Calculated properties

| Crystal | Space group | System | Theory | Result | experimental value |
|---|---|---|---|---|---|
| CsLiPb2Te3 | R3m | - | DFT-r2SCAN | ε∞ 9.24; lowest zone-center optical phonon frequency 31 1/cm; highest phonon frequency at Γ with the non-analytical term correction 328 1/cm | - |
| Th2AgSi3 | P-6m2 | - | the learned potential PET-MAD, at its own relaxed structure and not DFT's | V0 (MLIP-relaxed structure) 21.24 Å3/atom; formation energy ΔEf with structures relaxed and evaluated by a machine-learned interatomic potential -0.616 eV atom⁻¹; formation energy with respect to competing phases, with relaxations and energies from the same ML interatomic potential -5 meV per atom | - |
| AlB2N2P | I-4m2 | -2.4% uniaxial strain along [100] | DFT-PBEsol | lattice parameter c 12.77 Å; ρ_calc 3.253 g/cc; mean NN distance 1.751 Å; smallest first-neighbour distance of boron 1.678 Å; maximum distance from B to its first-shell neighbors 1.909 Å; mean transverse strain ε_trans 0.387 % | - |
| hexagonal LiPd | P6̄m2 | pair: Li Pd | PET-MAD, in a cluster expansion on structures that the potential relaxed and DFT didn't | critical temperature for disordering predicted by a machine-learned interatomic potential's cluster expansion 1430 K; complete disordering temperature (MLIP-based cluster expansion) 1570 K; antisite fraction at 1000 K from an MLIP-based cluster expansion 1.7 %; energy of ordering from the cluster expansion of a machine-learned force field 101 meV per atom | - |
| CuInTe2 | I-42d | - | DFT-PBEsol | elastic constant C44 28.50 GPa; ν_VRH 0.319; vL (polycrystal) 3.591 km/s; shear sound speed (polycrystalline) 1.851 km/s; elastic Debye temperature θD 199.5 K | Poisson's ratio 0.313, longitudinal speed of sound 3.52 km/s (at room temperature, by ultrasonic pulse-echo, on a polycrystal), transverse speed of sound 1.85 km/s (at room temperature, by ultrasonic pulse-echo, on a polycrystal), Debye temperature 197.5 K (polycrystal, from elastic constants, pulse-echo overlap sound velocities) |
| MgTe2 | P-421m | - | rev-vdW-DF2 | ΔEf -0.47 eV atom⁻¹ | - |
| orthorhombic Bi₂O₂S | Pnnm | - | DFT-HSE06 | computed Eg^dir 1.85 eV | - |
| cubic LiZrRuSn | F4̄3m | - | r²SCAN with the coupling to phonons | electronic heat capacity coefficient γel (r2SCAN functional) 24.72 mJ/(mol K²) | - |
| cubic Na₃OCl | Pm3̄m | +0.5% biaxial strain in the (001) plane | GW (G0W0 from PBE) | computed band gap 4.11 eV | - |
| monoclinic SrB₆O₁₀ | Cm | - | r²SCAN+rVV10 | mean atomic volume 14.4 Å3/atom | - |
| monoclinic RhSi₂P₂ | C2/c | - | DFT-r2SCAN | ρ_calc 4.43 g/cc; E_coh 4.67 eV atom⁻¹; DOS at EF 0.264 per eV per atom | - |
| orthorhombic RuPd₂ | Immm | - | DFT-PBEsol | mean atomic volume 14.1 Å3/atom | - |
| NaTl2PO4 | P21/m | - | DFT-r2SCAN | net spin moment 0.00 μ_B/atom | - |
| tetragonal Ga₂AlP₂N | I4̄m2 | - | HSE06@PBE | computed minimum direct band gap 1.508 eV | - |
| monoclinic CsKMnGa₄O₉ | Cm | - | r²SCAN+U | computed Eg^dir 2.60 eV | - |
| orthorhombic Cs₂HfO₃ | Cmcm | - | r²SCAN+rVV10 | ρ_calc 6.48 g/cc; energy relative to competing phases -82 meV per atom; E_coh 5.56 eV atom⁻¹ | - |